Compound	Space group	Case	Functional	Remark	Result	experiment
BiSbSeTe2	P2/m, no. 10	-	PET-OMAD-S+D3(BJ) (machine-learned potential)	-	frequency of the lowest Γ-point optical mode (negative values denote imaginary frequencies) 47.94 cm⁻¹	-
InBi2Te4Cl	C2/m, no. 12	-	MS-PBEl	-	conduction-band effective mass 0.22 mₑ	-
InZnAu4Sr	-	(100) thin film, about 7 Å thick	DFT (r2SCAN)	-	work function 4.3 eV	-
Ag2SiTe3	Cmc2_1, no. 36	-	r²SCAN + SOC	The undoped crystal's own electrons and holes change the coefficient by 10 μV/K or more up to 10¹⁹ per cm³ at 900 K, and the second set's often at heavier doping and lower temperature too. Those values hang on the gap, and on giving electrons and holes the same relaxation time. r2SCAN usually makes a gap too narrow. HSE06 gives these bands a gap of 1.12 eV	undoped thermopower S at 600 K with relaxation time inversely proportional to the DOS -341 μV K⁻¹; undoped thermopower S at 900 K with relaxation time inversely proportional to the DOS -130 μV K⁻¹	-
TiNiTeO6	P-31c, no. 163	-	r²SCAN+U	-	density-of-states mass of conduction electrons 1.4 mₑ; electron effective density of states (Nc) at 300 K 4.3e+19 per cm³; E(next same-spin CB) − E(lowest CB) 0.03 eV; hole mass 3.6 mₑ; density-of-states mass md* for holes 12 mₑ; effective density of states for holes at T = 300 K 9.8e+20 per cm³	-
In2SnSe5	P1	-	r²SCAN+rVV10 and r²SCAN	signs depend on the cell's orientation	piezoelectric matrix element e21 (stress-charge form) -0.04 C/m2; piezoelectric matrix element e22 (stress-charge form) 0.00 C/m2; piezoelectric matrix element e23 (stress-charge form) 0.23 C/m2; piezoelectric matrix element e24 (stress-charge form) -0.04 C/m2; piezoelectric matrix element e25 (stress-charge form) -0.13 C/m2; piezoelectric matrix element e26 (stress-charge form) -0.01 C/m2	-
RhInSr2O6	P2_1/c, no. 14	-	DFT (r2SCAN)	-	density-of-states mass of conduction electrons 3.3 mₑ; electron effective density of states (Nc) at 300 K 1.5e+20 per cm³; E(next same-spin CB) − E(lowest CB) 0.01 eV; hole mass 8.4 mₑ; density-of-states mass md* for holes 9.4 mₑ; effective density of states for holes at T = 300 K 7.2e+20 per cm³	-
CdZnTeSe	Cc	(20-1) surface, ending in ZnTe over CdSe, from the bulk band edges	hybrid DFT (HSE06)	-	surface ionisation energy 5.9 eV	-
MnTiSe4	P2/m	-	DFT (r2SCAN)	-	mean atomic volume 23 A^3/atom	-
amorphous C55B40H5 at 2.449 g/cm³	-	-	r²SCAN+rVV10	a learned potential made the glass	vibrational specific heat (harmonic, T = 500 K) 1.49 kJ/(kg K); vibrational specific heat (harmonic, T = 600 K) 1.66 kJ/(kg K)	-
PbCdNi2(3 3 1) surface	Fm-3m, no. 225	no spin	r²SCAN+rVV10	-	specific surface energy 1.1 J/m2	-
Cs2MgPbCl6	Fm-3m	-	r²SCAN50	-	theoretical band gap Eg 7.4 eV	-
hexagonal GaInO3	P6_3/mmc, no. 194	neutral Ga monovacancy, Ga-rich	DFT (r2SCAN)	-	defect formation energy 9.8 eV	-
Ti8S3	C2/m, no. 12	-	DFT (r2SCAN)	-	plasma energy 1.83 eV; root-mean-square Fermi velocity 1.64 ×10⁵ m/s; ρλ 25.7 ×10⁻¹⁶ Ω m²; smallest intraband plasma frequency 1.00 eV; largest principal value of ωp 2.78 eV; electrical resistivity times electron mean free path (ρ·λ) for transport along the best axis 11.7 ×10⁻¹⁶ Ω m²	-
HfLuSbO6	P312, no. 149	on the lattice of LaHfSbO6	DD-r²SCANH+SOC	-	theoretical band gap Eg 5.8 eV	-
Be2MgAs2	P-3m1, no. 164	-	PET-OMAD-S (machine-learned potential)	-	mean atomic volume 16 A^3/atom	-
Cd5STe4	Cm, no. 8	As replacing Te (site 4 of 4), 1 in 12	DFT (PBEsol)	-	substitutional energy 1.4 eV	-
Au3FeO6	C2/m, no. 12	at 300 K	r²SCAN+U	-	50% thermal conductivity accumulation frequency at 100 nm grain size 85 cm⁻¹; 90% thermal conductivity accumulation frequency at 100 nm grain size 174 cm⁻¹	-
Co7Sn8	P2/m	-	DFT (r2SCAN)	-	second-order elastic constant C44 74.1 GPa; second-order elastic constant C55 64.4 GPa; second-order elastic constant C66 73.9 GPa; second-order elastic constant C15 13.3 GPa; second-order elastic constant C25 -16.9 GPa; second-order elastic constant C35 16.0 GPa	-
GaBe2NaF8	C2/m, no. 12	-	DFT (r2SCAN)	-	mean Na Bader volume 9.1 Å^3; mean Be Bader volume 1.3 Å^3; mean Ga Bader volume 6.3 Å^3; mean F Bader volume 15.1 Å^3	-
Zn3Ag4Sr2	Fmmm, no. 69	-	DFT (r2SCAN)	-	CIE 1976 lightness 88; redness (a*) 2; b* 5; metric chroma C*ab 5	-
IrNd2NaO6	P2_1/c, no. 14	at 300 K	DFT (r2SCAN)	-	lattice thermal conductivity κL 3.1 W m⁻¹ K⁻¹; lattice thermal conductivity κl in the absence of isotopic disorder 3.1 W m⁻¹ K⁻¹; lattice thermal conductivity at a grain size of 100 nm 2.3 W m⁻¹ K⁻¹; lattice component of thermal diffusivity 1.2 mm²/s; ρc_v 2.57 MJ/(m³ K); anharmonic phonon linewidth as a percentage of phonon frequency (weighted by heat capacity) 2.8	-
V2.25Cr0.75S4	C2/m, no. 12	random solid solution	DFT (r2SCAN)	-	mean atomic volume 17 A^3/atom	-
alpha-Ga4GeO8	C2/m, no. 12	Cr replacing Ga, site 4i at 0.24 0 0.64	hybrid DFT (HSE06)	-	ZPL of the conduction-band-to-defect transition (initial charge state +1) 3.10 eV; lattice relaxation energy for electron capture by the +1 charge state 0.97 eV; avg. phonon energy (e⁻ capture at q = +1) 87 meV; lower bound on the Huang–Rhys factor S for electron capture in charge state +1 11.2; classical NMP barrier (e⁻ capture, initial charge state +1) 1.16 eV; PL peak position for radiative electron capture by the +1 charge state 2.13 eV	-
EuAu3(CN)6·3H2O	P63/mcm	-	r²SCAN+rVV10	-	Vzz at the N nucleus -7.13 ×10²¹ V/m²; EFG asymmetry parameter η at the N site 0.07; modulus of the nitrogen nuclear quadrupole coupling e²Qq/h 3.53 MHz; highest zero-field quadrupole resonance frequency of the N nuclei 2.70 MHz; Vzz at the H nucleus 3.83 ×10²¹ V/m²; EFG asymmetry parameter η at the H site 0.14	-
Pt3NiNb2	C2, no. 5	-	DFT (PBEsol)	-	mean atomic volume 15 A^3/atom	-
InSc3CN	P-3m1, no. 164	-	DFT (r2SCAN)	-	unscreened Drude plasma frequency ħω_p 3.43 eV; unscreened plasma energy (minimum over polarisation directions) 0.50 eV; lowest plasmon energy ħω_pl 12.76 eV; quasi-static Q_LSPR (−ε1/ε2) at 633 nm 0.08; percentage of solar radiation absorbed by an opaque slab 48 %; luminous transmittance of a 10 nm thick film 39 %	-
NbRuO4(1 1 0) surface	I4_1md, no. 109	-	DFT (r2SCAN)	-	work function 6.2 eV	-
sillenite-type Bi12GeO20	-	-	hybrid DFT (HSE06)	-	mean atomic volume 16 A^3/atom	volume = 15.82 Å³/atom (diffraction)
CaBi6V4O20	P-1	Pm on Ca's site	r²SCAN with HSE06 band edges	further charges may be stable	unpaired electron count excluding 4f shells at charge +1 0.00; unpaired electron count excluding 4f shells at charge 0 1	-
PtRhLa	Imma, no. 74	-	DFT (r2SCAN)	-	EFG asymmetry parameter η at the La site 1; modulus of the lanthanum nuclear quadrupole coupling e²Qq/h 7.80 MHz; highest zero-field quadrupole resonance frequency of the La nuclei 1.49 MHz; Vzz at the Rh nucleus -9.09 ×10²¹ V/m²; EFG asymmetry parameter η at the Rh site 0.04	-
Cr3C	Pnma	-	DFT (r2SCAN)	-	second-order elastic constant C11 466 GPa; second-order elastic constant C12 137 GPa; second-order elastic constant C13 109 GPa; second-order elastic constant C22 420 GPa; second-order elastic constant C23 107 GPa; second-order elastic constant C33 240 GPa	-